| Crystal | Symmetry | System | Method | Remark | Result | experiment |
|---|---|---|---|---|---|---|
| scheelite-type KO4Tc | #88 | Sr_K | r2SCAN with HSE06 band edges | further charges may be stable; Its formation energy is below zero at every Fermi level, so either the crystal takes up this defect in bulk, or a competing phase that would limit it isn't listed | transition level above valence band (+1/0) 3.31 eV; transition level below conduction band (+1/0) 1.46 eV | - |
| brownmillerite-type AlMnO5Sr2 | - | 600 K | r2SCAN+U | - | frequency below which heat is carried in 100 nm grains (50%) 116 cm-1; frequency below which heat is carried in 100 nm grains (90%) 528 cm-1 | - |
| AlF6LiMg | #150 | 300 K | DFT (r2SCAN) | - | cubic forces at classical thermal displacements percent of harmonic 16; four phonon percent of heat carrying phonons scattering 6; tunnelling percent of conductivity 15 | - |
| Cu7Zn16Zr6 | #225 | V_Zn⁰, Wyckoff site 32f, x = 0.12, y = 0.12, z = 0.12, Zn-rich chemical potential | DFT (r2SCAN) | ends as Cu on Zn's site beside a vacancy of Cu | unrelaxed formation energy 1.84 eV; change of net moment 0.0 μB | - |
| GaTi3 | #139 | - | DFT (r2SCAN) | - | calculated band gap 0.00 eV | - |
| ClK5O | #15 | - | phonons alone in r2SCAN, at 300 K | - | mean free path of electrons at 300 K in r2SCAN, with any correction for spin-orbit coupling 15.2 nm; phonon-limited resistivity at 300 K 36.09 μΩ cm | - |
| CuNiRhTa | #119 | - | DFT (r2SCAN) | - | mean interband ε2 from 800 to 2500 nm 21 | - |
| ordered KNa0.5Li0.5S | #72 | - | hybrid DFT (HSE06) | - | calculated least direct gap 3.84 eV; calculated band gap with spin-orbit coupling 3.79 eV | - |
| Cu2LaSn3 | #191 | - | SG4 | - | lowest optical phonon at the zone centre (negative if imaginary) -33.34 cm⁻¹ | - |
| Au2GeSe4Sr | #23 | - | HSE06 + SOC | - | undoped Seebeck coefficient (600 K) -53 μV/K; undoped Seebeck coefficient (900 K) -28 μV/K | - |
| H5InO7P2 | #186 | - | DFT (r2SCAN) | signs depend on the cell's orientation | second-harmonic coefficient (d31) 0.34 pm/V; second-harmonic coefficient (d33) 0.02 pm/V | - |
| BiOCl on GeI2 | - | - | r2SCAN+rVV10 | - | binding energy 10.3 meV/Å²; spacing 3.48 Å; interface dipole -0.0199 eV | - |
| γ-Ge3N4 | - | [001] axis strained uniaxially by +2% | Hartree-Fock | - | lowest optical phonon at the zone centre (negative if imaginary) 158.5 cm⁻¹ | - |
| AsBaCaI | #160 | - | r2SCAN+rVV10 | - | hole mass (in the ab plane) 2.7 m_e; hole mass (along c) 3.6 m_e | - |
| As3Ca5FO12 | #2 | (001)-oriented surface, top layer CaF, then As, from the bulk band edges | hybrid DFT (HSE06) | - | surface electron affinity 1.12 eV | - |
| spinel MgO4V2 | #227 | [001] axis strained uniaxially by -1.6% | DFT-LDA | not the ground state | density of states within about 0.4 eV of the Fermi level 0.664 states/eV per atom; spin polarisation near the Fermi level 76.14 %; largest spin moment on one atom 1.942 μB | MgO4V2 (Fd-3m): ordered moment = 0.47 μB (for V, the component along c, at a low temperature, by neutron diffraction, on a single crystal) |
| Ba2H6Pt | #64 | - | hybrid DFT (HSE06) | - | electronic permittivity 5.25; refractive index 2.29; birefringence 0.263; reflectance below the gap 0.154; electronic polarisability 18.2 Å³ per formula unit | - |
| F2SSr2 | #139 | - | hybrid DFT (HSE06) | - | calculated least direct gap 4.79 eV | - |
| NiSnYb | #62 | - | DFT (r2SCAN) | - | electrons per atom (filled shells, Sn 5s) 1.2; band centre from the Fermi level (filled shells, Sn 5s) -7.79 eV; electrons per atom (filled shells, Sn 5p) 2.9; band centre from the Fermi level (filled shells, Sn 5p) -2.70 eV | - |
| Ac2KO5Ru | #127 | - | DFT (r2SCAN) | - | mean Bader basin volume (K) 19.6 Å³; mean Bader basin volume (Ac) 20.9 Å³; mean Bader basin volume (Ru) 18.9 Å³; mean Bader basin volume (O) 14.8 Å³ | - |
| Co3Hf2Ir | #166 | - | DFT (r2SCAN) | - | field gradient's asymmetry (Hf) 0.00; field gradient Vzz (Co) 4.85 ×10²¹ V/m²; field gradient's asymmetry (Co) 0.54 | - |
| NiSi3Sr2 | #69 | - | DFT (r2SCAN) | - | interband ε2 (3 eV) 12; interband ε2 (5 eV) 7.9 | - |
| Co4Cu3O12Zn | #204 | - | r2SCAN+U | - | absorption of a small sphere in water (400 to 700 nm) 8.6 μm²/μm³; absorption of a small sphere in water (700 to 1350 nm) 2.2 μm²/μm³ | - |
| MgRhSi | #62 | - | DFT (r2SCAN) | - | resistivity times mean free path along worst axis 19.9 ×10⁻¹⁶ Ω m² | - |
| Ru7Pd | Im-3m | - | hybrid DFT (HSE06) | doubtful: the cell is unstable against strain in DFT | elastic constant C11 73.99 GPa; elastic constant C12 424.7 GPa; elastic constant C44 194.4 GPa | - |
| GaLa2Ni4Si | #164 | - | DFT (r2SCAN) | - | colour CIELAB (L*) 77; colour CIELAB (a*) 2; colour CIELAB (b*) 4; colour CIELAB (C*) 5 | - |
| As3Ca2Zn2 | #12 | holes | r2SCAN + SOC | The undoped crystal's own electrons and holes change the coefficient by 10 μV/K or more up to 10¹⁸ per cm³ at 600 K and up to 10¹⁹ at 900 K, and the second set's often at heavier doping and lower temperature too. Those values hang on the gap, and on giving electrons and holes the same relaxation time. r2SCAN usually makes a gap too narrow. HSE06 gives these bands a gap of 0.80 eV | highest power factor over relaxation time (300 K) 8.6 ×10¹⁰ W/(m K² s); highest power factor over relaxation time (600 K) 16 ×10¹⁰ W/(m K² s); highest power factor over relaxation time (900 K) 23 ×10¹⁰ W/(m K² s) | - |
| La2Y | #164 | - | DFT (r2SCAN) | - | interband ε2 (0.5 eV) 52; interband ε2 (0.75 eV) 45; interband ε2 (1 eV) 37; interband ε2 (1.25 eV) 35; interband ε2 (1.5 eV) 30; interband ε2 (2 eV) 23 | - |
| double perovskite MnNiO6Y2 | - | temperature: 300, mass of: Y, mass: 114.8 | Boltzmann equation in the hybrid HSE06, with Y's mass set to 114.8 | - | mean width of the phonons, as a share of their frequency, at 300 K by the Boltzmann equation in HSE06, with one element's mass changed 1.80 %; share of the lattice thermal conductivity that is tunnelling between modes at 300 K by the Boltzmann equation in HSE06, with one element's mass changed 6.00 %; share of the heat-carrying phonons' scattering that is by four-phonon collisions at 300 K by the Boltzmann equation in HSE06, with one element's mass changed 5.0 %; free path beyond which half of the heat is carried at 300 K by the Boltzmann equation in HSE06, with one element's mass changed 58.9 nm | - |
| As4Sc3Ti | #65 | - | DFT (r2SCAN) | - | unscreened plasma energy of free electrons 3.59 eV; least unscreened plasma energy over polarisations 3.39 eV; lowest plasmon 17.83 eV; sunlight absorbed by an opaque piece 56 %; daylight through a 10 nm film 30 %; width of hyperbolic range 0.00 eV | - |
| MoO5U | #54 | - | r2SCAN+U | - | elastic constant (C44) 38.4 GPa; elastic constant (C55) 66.7 GPa; elastic constant (C66) 40.7 GPa | - |
| orthorhombic BiCrO3 | - | 300 K | r2SCAN+U | - | cubic forces at classical thermal displacements percent of harmonic 14; four phonon percent of heat carrying phonons scattering 37; tunnelling percent of conductivity 31 | - |